Calculated properties

| Compound | Space group | System | Method | Result | experiment |
|---|---|---|---|---|---|
| Li4RhH4 | I4/m | - | r2SCAN meta-GGA | density ρ 2.81 g/cm3; signed distance to the hull of all other phases (positive above) -16 meV atom⁻¹; atomization energy per atom 2.80 eV/atom; DOS at E_F 0.12 per eV per atom | density = 2.707 g/cm³ (tetragonal, single crystal, single-crystal X-ray diffraction) |
| Ba2AuN | P63/mmc | - | r2SCAN+rVV10 | modulus of rigidity (G) 18.1 GPa; E 47.6 GPa | - |
| 2H-silicon carbide | - | at 6 gigapascals | DFT (PBEsol) | average volume per atom 10.1 Å³/atom | SiC (P63mc) at ambient pressure: volume = 10.34 Å³/atom (diffraction) |
| CsNa2Sb | Fm-3m | - | diffusion Monte Carlo on cohesion (with LDA's fixed nodes) | E_coh (DMC) 1.87 eV/atom | - |
| full-Heusler HfNi2Sn | Fm-3m | - | DFT-LDA | E_f -0.56 eV/atom | - |
| (110)-oriented Heusler ScCu2In surface | - | film thickness 6.8 Å | DFT (PBE) | computed bandgap energy 0.00 eV | - |
| AgCd2NbF6 (silver cadmium niobium fluoride) | R-3 | - | r2SCAN meta-GGA | minimum plasma energy over polarizations 0.29 eV; solar absorptance of a flat surface 37 %; LSPR quality factor −ε′/ε″ (λ = 633 nm) 3.71; reflectance at 633 nm 65 %; T_vis (daylight, 10 nm thick film) 90 % | - |
| orthorhombic lead fluoride | - | - | r2SCAN meta-GGA | density ρ 8.50 g/cm3; atomization energy per atom 4.08 eV/atom | density = 8240 kg/m³ (orthorhombic, 298 K), cohesive energy = 244.2 kcal/mol (PbCl2 type) |
| Ba5In4Te4S7 | Imm2 | - | HSEsol | computed minimum direct energy gap 2.05 eV; computed SOC-corrected band gap 1.97 eV; density ρ 5.06 g/cm3; signed distance to the hull of all other phases (positive above) -4 meV atom⁻¹ | band gap = 2.13 eV (optical absorption edge) |
| In3Ta3O6(BO3)2 | P-62m | - | r2SCAN+rVV10 | density ρ 6.89 g/cm3; signed distance to the hull of all other phases (positive above) 137 meV atom⁻¹; atomization energy per atom 6.45 eV/atom | - |
| SrReO3 | Imma | - | BEEF-vdW | largest site-resolved magnetic moment 1.14 μB; spontaneous magnetization 0.00 T; energy gain of the FM state over the most stable alternative spin configuration -290 meV per magnetic atom | - |
| LaRh2B2C | I4/mmm | in the unit cell of LaNi2B2C | r2SCAN meta-GGA | DOS within ~0.2 eV of E_F 0.308 states/eV per atom | - |